Simulation summary

| Crystal | Space group | Case | Functional | Remark | Result | lab value |
|---|---|---|---|---|---|---|
| LaAuZnAl2 | I-4m2 | - | r2SCAN | metallic, and in good metals electrons carry most of the heat | carrier thermal conductivity at 300 K according to the Wiedemann–Franz law 43 W/(m K); bulk/shear modulus ratio 2.17; longitudinal acoustic velocity 4.40 km s⁻¹; vt 2.35 km s⁻¹; average speed of sound 2.62 km s⁻¹; ΘD 285 K; theoretical minimum κL 0.67 W/(m K) | - |
| Cmcm hafnium digermanide (010) contact to Cmc21 Bi2GeO5 (100) | - | - | r2SCAN+rVV10 with HSE06 band edges | this method failed a lab check: a barrier's change between two metals on one substrate | Schottky barrier to the valence band 2.75 eV | - |
| Hg3TeSe2 | Cc | hole transport | HSE06 with spin–orbit coupling | - | Seebeck coefficient (1e+18 cm⁻³ doping, 300 K) -40 μV K⁻¹; Seebeck coefficient (1e+19 cm⁻³ doping, 300 K) 157 μV K⁻¹; Seebeck coefficient (1e+20 cm⁻³ doping, 300 K) 99 μV K⁻¹; Seebeck coefficient (1e+21 cm⁻³ doping, 300 K) 28 μV K⁻¹ | - |
| Bi3ScO6 | R-3 | - | HSE06 | - | computed bandgap 3.5 eV | - |
| Sm3Ru2Ge2 | Pbcm | - | r2SCAN | - | EFG tensor eigenvalue Vzz for Ru 15.8 ×10²¹ V/m²; asymmetry parameter of the electric field gradient at Ru 0.47; unsigned quadrupole coupling constant (QCC) of Ru 176 MHz; highest-frequency Ru NQR line 50.8 MHz | - |
| P42/mnm magnesium fluoride (110) grown on Cmcm yttrium borate (100) | - | - | r2SCAN+rVV10 | - | W_sep 1.23 J/m²; minimum distance across the interface d_min 2.08 angstrom; interfacial dipole 2.06 eV | - |
| I-42d CuPN2 (100) grown on R-3m antimony telluride (0001) | - | - | r2SCAN+rVV10 | - | W_sep 0.524 J/m²; minimum distance across the interface d_min 2.58 angstrom; interfacial dipole 0.326 eV | - |
| RTP (rubidium titanyl phosphate) | - | - | optB86b-vdW | - | computed bandgap 3.1 eV | optical gap = 3.35 eV (along b, polarized transmission) |
| WBiO4 | Pnc2 | - | HSE06 | - | E_form -1.6 eV/atom | - |
| Ni4RhCu4 | I4/mmm | - | r2SCAN | - | nearest-neighbour Cu–Cu distance 2.49 angstrom; first-neighbor distance r(Ni–Cu) 2.52 angstrom; first-neighbor distance r(Ni–Rh) 2.52 angstrom | - |
| Sr6Ca7H26 | C2/m | - | the RPA on formation and cohesion (on r2SCAN's orbitals) | - | RPA cohesive energy 2.58 eV/atom; E_f (RPA) -0.51 eV/atom | - |
| chalcopyrite AgInS2 | I-42d | interstitial Ag | r2SCAN with HSE06 band edges | - | donor level (+/0) above Ev 1.44 eV; donor level (+/0) below Ec 0.02 eV | - |
| Ru7B3 | P63mc | - | r2SCAN | - | Δa/a (%) per 1% ΔV/V 0.33; percent change in lattice parameter c per 1% change in volume 0.33 | - |
| BaVTeO6 | P-31c | - | r2SCAN+U | - | computed bandgap 1.6 eV | - |
| Sc2AuS | Cmcm | - | r2SCAN | - | ε2^inter(0.5 eV) 78; ε2^inter(0.75 eV) 35; ε2^inter(1 eV) 20; ε2^inter(1.25 eV) 16; ε2^inter(1.5 eV) 13; ε2^inter(2 eV) 11 | - |
| Ti2NbFe3 | P4/mmm | - | r2SCAN | - | EFG tensor eigenvalue Vzz for Ti -0.16 ×10²¹ V/m²; asymmetry parameter of the electric field gradient at Ti 0.00; unsigned quadrupole coupling constant (QCC) of Ti 0.971 MHz; highest-frequency Ti NQR line 0.208 MHz; EFG tensor eigenvalue Vzz for Nb 0.56 ×10²¹ V/m²; asymmetry parameter of the electric field gradient at Nb 0.00 | - |